Simulation summary

r²SCAN predicts that FePt2Ag (R-3m) has a site moments (Fe) of 3.27 μB and a site moments (Pt) of 0.29 μB. r²SCAN gives Mn2Pd5Au5 (C2/m) a site moments (Mn) of 4.27 μB. r2SCAN+rVV10 gives CsNpTiS4 (P-1) a hole mass (along b) of 4.6 m_e. r2SCAN+rVV10 shifted to the HSE06 gap gives KSrInCl6 (P-31c) a refractive index at 589 nm (across c) of 1.68 and a refractive index at 589 nm (along c) of 1.67. r2SCAN + spin-orbit coupling gives RhAsP (P21/c) (remark: The undoped crystal's own electrons and holes change the coefficient by 10 μV/K or more up to 10¹⁸ per cm³ at 600 K and up to 10¹⁹ at 900 K, and the second set's often at heavier doping and lower temperature too. Those values hang on the gap, and on giving electrons and holes the same relaxation time. r2SCAN usually makes a gap too narrow. HSE06 gives these bands a gap of 0.87 eV) a undoped conductivity over relaxation time (300 K) of 4.9e-05 ×10¹⁸ per Ω m s, a undoped conductivity over relaxation time (600 K) of 0.055 ×10¹⁸ per Ω m s and a undoped conductivity over relaxation time (900 K) of 0.72 ×10¹⁸ per Ω m s. HSE06 predicts that the (111) surface of Y2MnSe4 (Fd-3m) (ending in half a plane of Y over Mn, from the bulk band edges) has a surface ionization energy of 5.4 eV. r2SCAN+rVV10 gives C7H6AgF3N2O2 (P-1) a hole mass (at 2° from [10−1]) of 2.7 m_e, a hole mass (at 20° from [1−11]) of 4.3 m_e and a hole mass (at 20° from the normal to the ac plane) of 16 m_e. r2SCAN+rVV10 predicts that Fm-3m ScS(100) on P4/nmm ThOTe(001) has a shortest distance across of 3.27 Å and an interface dipole of -1.80 eV. HSE06 predicts that Tl2SiS3 (C2/m) has a calculated band gap of 2.5 eV. Experimentally, Tl2SiS3 (P-1) has a band gap of 2.6 eV. WC gives Ta5Bi (Cmmm) a volume of 19 Å³ per atom. HSE06 + spin-orbit coupling gives electrons in the conduction band of bismuth disulfide (BiS2) (C2/m) a Seebeck coefficient at 900 K (doping 1e+18 per cm³) of -646 μV/K, a Seebeck coefficient at 900 K (doping 1e+19 per cm³) of -450 μV/K, a Seebeck coefficient at 900 K (doping 1e+20 per cm³) of -254 μV/K and a Seebeck coefficient at 900 K (doping 1e+21 per cm³) of -83 μV/K. DD-RSH-CAM predicts that an actinium-site vacancy in Ac3Si2S8I (C2/c) (at (0.2, 0.38, 0.68), Wyckoff 8f) has a transition level above valence band (-1/-3) of 1.93 eV and a transition level below conduction band (-1/-3) of 2.68 eV. r²SCAN predicts that Ba3In2Si4 (C2/m) has a mean Bader charge (Ba) of 1.20 e, a mean Bader charge (In) of 0.10 e and a mean Bader charge (Si) of -0.95 e. r2SCAN with HSE06 band edges predicts that a germanium-on-beryllium antisite defect in chalcopyrite BeGeAs2 (at the chemical potential limit most favorable to the defect) (remark: further charges may be stable) has a formation energy with Fermi level at valence band top (charge +2) of 0.03 eV, a formation energy with Fermi level at valence band top (charge +1) of 1.20 eV and a formation energy with Fermi level at valence band top (charge 0) of 2.46 eV. BEEF-vdW predicts that Magnéli phase W10O29 has a net moment of 0.0 μB per atom. r²SCAN predicts that FeCu5Ga2 (P4/mmm) has a calculated band gap of 0.0 eV. r²SCAN gives a neutral molybdenum-on-nickel antisite defect in MoNiCu (P-6m2) (calculated in a cell of 36 atoms) a mean outward shift of the defect site's first shell of neighbours of 0.055 Å and a largest shift of a host atom of 0.092 Å. r2SCAN shifted to the HSE06 gap predicts that CsCaHfF7 (Cmcm) has a refractive index at long wavelengths of 1.48, an electronic permittivity of 2.20, a refractive index at 589 nm of 1.49, a birefringence at long wavelengths of 0.008, a birefringence at 589 nm of 0.008 and a Abbe number of 93. PBEsol gives palladium-site nickel in PdCu4 (C2/m) (sublattice concentration 1/6) a substitution energy of 0.4 eV. r²SCAN gives KFeTiS3 (Cmcm) a largest spin moment within a sphere of 3.02 μB. r²SCAN predicts that Pd4CuSb (Cmmm) has an interband ε2 (0.5 eV) of 59, an interband ε2 (0.75 eV) of 30, an interband ε2 (1 eV) of 21, an interband ε2 (1.25 eV) of 20, an interband ε2 (1.5 eV) of 18 and an interband ε2 (2 eV) of 14. r²SCAN predicts that perovskite LaErO3 has a strongest infrared line of 322 cm-1, a strongest infrared line's intensity of 747 km/mol, a total infrared intensity of 4597 km/mol and a highest polar longitudinal frequency of 603 cm-1. r2SCAN+rVV10 predicts that a Pt(100) [Fm-3m]/PdSe(001) [P42/mbc] junction (remark: this method failed a lab check: work of separation) has a work of separation of 2.47 J/m². r²SCAN gives MgMnGe (P4/nmm) an elastic constant (C11) of 132 GPa, an elastic constant (C12) of 25.7 GPa, an elastic constant (C13) of 37.7 GPa, an elastic constant (C33) of 144 GPa, an elastic constant (C44) of 46.7 GPa and an elastic constant (C66) of 35.7 GPa. r²SCAN gives TiV2 (I4/mmm) an electrons per atom (filled shells, Ti 3d) of 3.0, a band centre from the Fermi level (filled shells, Ti 3d) of -1.43 eV, an electrons per atom (filled shells, V 3d) of 3.9 and a band centre from the Fermi level (filled shells, V 3d) of -1.58 eV. DD-r2SCANH gives rock-salt SrO (Fm-3m) a calculated band gap of 6.1 eV. When it is measured, the band gap is 6.1 eV (rocksalt, powder, O K-edge XES and XAS). r2SCAN+rVV10 gives R3m Sb2TeSe2(0001) on R-3m NaErS2(0001) a work of separation of 0.35 J/m² and a shortest distance across of 3.30 Å. r²SCAN gives MnPtGa (P-62m) a quadrupole coupling size (Ga) of 29.2 MHz and a highest NQR line (Ga) of 14.7 MHz. r²SCAN predicts that LaPd2Pt (P4/mmm) has an interband ε2 (0.5 eV) of 0.12, an interband ε2 (0.75 eV) of 0.33, an interband ε2 (1 eV) of 0.34, an interband ε2 (1.25 eV) of 0.38, an interband ε2 (1.5 eV) of 3.6 and an interband ε2 (2 eV) of 23. r2SCAN with HSE06 band edges predicts that oxygen-site chlorine in CaAg2O4 (I41/a) (remark: further charges may be stable) has a unpaired electrons (charge +1) of 0.00 and a unpaired electrons (charge 0) of 1. r2SCAN+rVV10 predicts that indium monosulfide (InS) (P-6m2) has a shear modulus of 17.4 GPa, a Young's modulus of 44.0 GPa, a Poisson ratio of 0.26, a density of 4.63 g/cm³, a hydrostatic bulk modulus of 27.5 GPa and a universal anisotropy index of 1.3. As measured, InS (orthorhombic, Pnnm) has a density of 5.2 g/cm³ (298 K). r²SCAN gives Na4Au2SbP (Amm2) a volume of 24 Å³ per atom.